crystal & symmetry & functional & result & experiment \\
\hline
B6 Cr2 Th1 & Immm & r2SCAN & shear modulus 223 GPa; Young's modulus 517 GPa; Poisson ratio (ν) 0.16; ρ$_{calc}$ 7.84 g/cm^3; incompressibility K 254 GPa; universal elastic anisotropy index 0.09 & - \\
Au1 Ba6 Ru1 & R-3 & r2SCAN & shear modulus 7.3 GPa; Young's modulus 18.5 GPa; Poisson ratio (ν) 0.26; ρ$_{calc}$ 4.69 g/cm^3; incompressibility K 12.6 GPa; universal elastic anisotropy index 0.79 & - \\
Cu2 Ga1 Mn1 Se4 & I-42m & r2SCAN & shear modulus 19.1 GPa; Young's modulus 52.2 GPa; Poisson ratio (ν) 0.37; ρ$_{calc}$ 5.34 g/cm^3; incompressibility K 65.1 GPa; universal elastic anisotropy index 0.93 & - \\
Al1 Ba2 Ga4 Zn3 & P-4m2 & r2SCAN & shear modulus 36.6 GPa; Young's modulus 89.5 GPa; Poisson ratio (ν) 0.22; ρ$_{calc}$ 5.86 g/cm^3; incompressibility K 54.1 GPa; universal elastic anisotropy index 0.57 & - \\
Mg6 Pt5 Zn1 & P2/m & r2SCAN & shear modulus 50.4 GPa; Young's modulus 132 GPa; Poisson ratio (ν) 0.31; ρ$_{calc}$ 10.4 g/cm^3; incompressibility K 115 GPa; universal elastic anisotropy index 1.6 & - \\
As6 K2 Si3 Sn1 & C2/c & r2SCAN & shear modulus 17 GPa; Young's modulus 45 GPa & - \\
C3 Ga3 Mo2 Sc4 & C2/c & r2SCAN & shear modulus 81.7 GPa; Young's modulus 204 GPa; Poisson ratio (ν) 0.25; ρ$_{calc}$ 5.61 g/cm^3; incompressibility K 135 GPa; universal elastic anisotropy index 0.01 & - \\
Co3 Fe1 N1 & Pm-3m & r2SCAN & shear modulus 114 GPa; Young's modulus 293 GPa; Poisson ratio (ν) 0.29; ρ$_{calc}$ 7.98 g/cm^3; incompressibility K 235 GPa; universal elastic anisotropy index 0.19 & - \\
As3 O9 Y1 & Cc & r2SCAN & shear modulus 20.7 GPa; Young's modulus 50.5 GPa; Poisson ratio (ν) 0.22; ρ$_{calc}$ 3.60 g/cm^3; incompressibility K 28.4 GPa; universal elastic anisotropy index 0.79 & - \\
Cs1 N28 Si14 Ti2 W5 & Pm & r2SCAN & shear modulus 45 GPa; Young's modulus 113 GPa & - \\
C$_7$H$_{14}$ClN$_{10}$O$_6$Sm & P-1 & r²SCAN+rVV10 & shear modulus 11.9 GPa; Young's modulus 31.0 GPa; Poisson ratio (ν) 0.31; ρ$_{calc}$ 2.34 g/cm^3; incompressibility K 24.2 GPa; universal elastic anisotropy index 3.9 & - \\
Ag1 Ga1 Pd1 Pt1 & P4mm & r2SCAN & shear modulus 51.5 GPa; Young's modulus 140 GPa; Poisson ratio (ν) 0.35; ρ$_{calc}$ 13 g/cm^3; incompressibility K 160 GPa; universal elastic anisotropy index 0.32 & - \\
Au2 Dy2 In1 & P4/mbm & r2SCAN & shear modulus 35.1 GPa; Young's modulus 93.3 GPa; Poisson ratio (ν) 0.33; ρ$_{calc}$ 12 g/cm^3; incompressibility K 91.6 GPa; universal elastic anisotropy index 0.46 & - \\
tricalcium diarsenide (Ca$_3$As$_2$) & P-3m1 & r²SCAN+rVV10 & shear modulus 19.7 GPa; Young's modulus 50.6 GPa; Poisson ratio (ν) 0.29; ρ$_{calc}$ 3.21 g/cm^3; incompressibility K 34.5 GPa; universal elastic anisotropy index 3.6 & Ca3As2 (phase not stated): density = 3.031 g/cm³ (298 K) \\
BaMo6S8 & R-3 & PBEsol & shear modulus 31 GPa; Young's modulus 80 GPa & - \\
Fe2 O9 Sr3 Zr1 & P-3m1 & r²SCAN+U & shear modulus 94.0 GPa; Young's modulus 236 GPa; Poisson ratio (ν) 0.25; ρ$_{calc}$ 5.50 g/cm^3; incompressibility K 160 GPa; universal elastic anisotropy index 0.01 & - \\
barium metagermanate (BaGeO$_3$) & C2/c & r2SCAN & shear modulus 22.9 GPa; Young's modulus 62.2 GPa; Poisson ratio (ν) 0.36; ρ$_{calc}$ 5.18 g/cm^3; incompressibility K 67.3 GPa; universal elastic anisotropy index 3.4 & BaGeO3 (hexagonal): density = 4.73 g/cm³ \\
RbEu(SO4)2 & C2/c & r2SCAN & shear modulus 18.2 GPa; Young's modulus 46.2 GPa; Poisson ratio (ν) 0.27; ρ$_{calc}$ 4.20 g/cm^3; incompressibility K 31.8 GPa; universal elastic anisotropy index 1.4 & - \\
La1 N1 Ni1 P1 & P4/nmm & r2SCAN & shear modulus 88.0 GPa; Young's modulus 223 GPa; Poisson ratio (ν) 0.27; ρ$_{calc}$ 6.86 g/cm^3; incompressibility K 157 GPa; universal elastic anisotropy index 0.07 & - \\
CuInTe2 & R3m & r²SCAN+rVV10 & shear modulus 19.1 GPa; Young's modulus 50.8 GPa; Poisson ratio (ν) 0.33; ρ$_{calc}$ 6.05 g/cm^3; incompressibility K 49.9 GPa; universal elastic anisotropy index 0.90 & CuInTe2 (chalcopyrite, I-42d): Young's modulus = 64 GPa (ultrasound), density = 6.1 g/cm³; CuInTe2 (I-42d): Poisson's ratio = 0.313, bulk modulus = 45.4 GPa \\
Bi1 Lu1 O4 & C2/c & r2SCAN & shear modulus 58.1 GPa; Young's modulus 154 GPa; Poisson ratio (ν) 0.33; ρ$_{calc}$ 9.75 g/cm^3; incompressibility K 146 GPa; universal elastic anisotropy index 1.3 & - \\
Ge1 Ti1 & Pnma & r2SCAN & shear modulus 78.0 GPa; Young's modulus 197 GPa; Poisson ratio (ν) 0.26; ρ$_{calc}$ 6.28 g/cm^3; incompressibility K 136 GPa; universal elastic anisotropy index 0.50 & Ge1 Ti1 (orthorhombic, Pmm2): density = 5.86 g/cm³ \\
Co1 Fe1 Ga2 Ir2 Ti2 & P-4m2 & r2SCAN & shear modulus 109 GPa; Young's modulus 280 GPa; Poisson ratio (ν) 0.29; ρ$_{calc}$ 11.4 g/cm^3; incompressibility K 221 GPa; universal elastic anisotropy index 0.29 & - \\
Pd1 Pt1 Rh1 Sc1 & Pmmm & r2SCAN & shear modulus 84.0 GPa; Young's modulus 220 GPa; Poisson ratio (ν) 0.31; ρ$_{calc}$ 12.1 g/cm^3; incompressibility K 193 GPa; universal elastic anisotropy index 0.52 & - \\